Simulation summary

HSE predicts that MgFe2PdO6 (magnesium iron palladium oxide) [R3] has a theoretical band-gap energy of 2.73 eV.

r²SCAN+rVV10 gives Cs4PbO3 (cesium lead oxide) [P2_1] a formation enthalpy of -1.36 eV atom⁻¹.

HSE predicts that TiVB6 (titanium vanadium boride) [Cm] has a volume of 7.9 A^3/atom.

HSE predicts that HfRuGe (hafnium ruthenium germanide) [P-62m] has a near-Fermi-level density of states (DOS, window half-width ≈ 0.2 eV) of 0.283 states/eV per atom.

TM gives B2 RhFe a net spin moment of 2.13 μB/atom. As measured, it has a saturation moment per atom of 1.85 μB (CsCl-type, polycrystal, 52.0 at.% Rh; high-temperature ferromagnetic phase, extrapolated to 0 K, magnetization).

HSE gives a hydrogen vacancy (VH) in C7H6N4Zn [C2/c] (site 8f at 0.01 0.24 0.88) a transition level ε(1+/0) measured from the VBM of 1.26 eV, a transition level ε(1+/0) measured down from the CBM of 3.93 eV, a transition level ε(0/1−) measured from the VBM of 4.29 eV and a transition level ε(0/1−) measured down from the CBM of 0.90 eV.

r²SCAN+rVV10 gives FrLi2P (francium lithium phosphide) [Pmmn] a DOS effective mass md* of the conduction band of 0.23 m0, an effective conduction band density of states (300 K) of 2.8e+18 cm^-3, a gap to the next-higher conduction band of 0.66 eV, a mh of 0.72 m0, a density-of-states mass md* for holes of 1.9 m0 and a VB effective density of states at room temperature of 6.4e+19 cm^-3.

Boltzmann equation in r²SCAN+rVV10 predicts that AlIrSe3 [R3m] (temperature: 300) has an isotropically averaged lattice contribution to the thermal conductivity at room temperature (vdW-corrected r2SCAN) of 24.3 W m-1 K-1, a lattice contribution to the thermal conductivity along the least conducting axis at room temperature, calculated by solving the BTE with the r²SCAN functional of 2.68 W m-1 K-1, a lattice thermal conductivity anisotropy ratio κ_max/κ_min at room temperature (BTE, r2SCAN) of 13.06, a mean relative spectral width of the phonon modes at room temperature from Boltzmann transport theory at the r²SCAN level of 0.40 % and an off-diagonal share of the lattice thermal conductivity at room temperature from r2SCAN Boltzmann transport of 0.00 %.

r²SCAN+SOC predicts that electrons in 2H-aluminum monophosphide has a maximum power factor divided by relaxation time at room temperature with a Seebeck coefficient magnitude of at least 100 μV/K of 24 ×10¹⁰ W/(m K² s).

r²SCAN predicts that BaPd5P2 (barium palladium phosphide) [Immm] has an interband contribution to ε2 at 0.5 eV of 51, an interband contribution to ε2 at 0.75 eV of 30, an interband contribution to ε2 at 1 eV of 17, an interband contribution to ε2 at 1.25 eV of 13, an interband contribution to ε2 at 1.5 eV of 11 and an interband contribution to ε2 at 2 eV of 11.

r²SCAN+D3(BJ) gives AuGaSeS [C2] a formation enthalpy of -0.44 eV atom⁻¹.

HSE gives the vacancy-hydrogen pair (V_In–H_i) in bixbyite indium sesquioxide [Ia-3] a magnetic moment (q = -2) of 0 μ_B.

r²SCAN predicts that intermetallic LaMg2AuIn [I4mm] has a La 5d partial density of states at the Fermi level per eV per La atom of 1.51, a La 4f partial density of states at the Fermi level per eV per La atom of 0.14, an Au 5d partial density of states at the Fermi level per eV per Au atom of 0.088, an In 5s partial density of states at the Fermi level per eV per In atom of 0.044 and an In 5p partial density of states at the Fermi level per eV per In atom of 1.25.

r²SCAN with HSE06 band edges gives an oxygen vacancy (VO) in O3-NaRhO2 [R-3m] (in the growth that favours it most) a formation energy at the VBM for charge state 0 of 1.02 eV, a formation energy at the VBM for charge state -1 of 3.45 eV and a formation energy at the VBM for charge state -2 of 6.32 eV.

r²SCAN gives Al2SiO5 [C2] a bulk elastic modulus of 74 GPa. In experiments on Al2SiO5 (Pnma), the bulk modulus is 164 GPa (single crystal, single-crystal X-ray diffraction to 8.5 GPa).

LDA gives Ag2Ga2SSe3 [C2] a volume of 22.6 A^3/atom.

r²SCAN+rVV10 gives Ca3In2As4 (calcium indium arsenide) [C2/c] an E_hull of 55 meV per atom, an energy of cohesion of 3.67 eV atom⁻¹ and a theoretical density of 4.52 g/cc. As measured, Ca3In2As4 (orthorhombic) has a density of 4.69 g/cm³ (calculated from X-ray cell).

r²SCAN gives the (111) surface of ScNiC2 [P4/nmm] (ending in C over ScC) a work function Φ of 3.76 eV.

r²SCAN predicts that the (110) surface of Co2CrGe [Fm-3m] has a work function Φ of 4.58 eV.

r²SCAN predicts that a neutral aluminum vacancy (VAl) in intermetallic Hf6Rh7Al16 [Fm-3m] (site 32f at 0.34 0.34 0.34, Al-rich) has an unrelaxed defect formation energy of 2.83 eV and a change in total magnetic moment of 0.0 μ_B.

r²SCAN gives ordered MnSn0.5Ge0.5 [P2_1/m] (remark: the magnetic order is undecided) a net spin moment of 1.58 μB/atom.

GGA-PBEsol gives Ba3HfTi2O9 (barium hafnium titanium oxide) [P-3m1] a C33 of 322.5 GPa, a C44 of 110.8 GPa, a Voigt-Reuss-Hill Poisson ratio ν_VRH of 0.238, a polycrystalline longitudinal sound velocity of 6.790 km/s, a transverse elastic wave velocity in the polycrystal of 3.979 km/s and a θD from elastic constants of 557.2 K.

r²SCAN+U predicts that double perovskite Ba2ZnMoO6 has a net spin moment of 0.00 μB/atom.

GW (G0W0@r²SCAN) gives cubic tricesium antimonide a theoretical band-gap energy of 1.87 eV. Experiment gives Cs3Sb (Fm-3m) a band gap of 1.6 eV (DO3).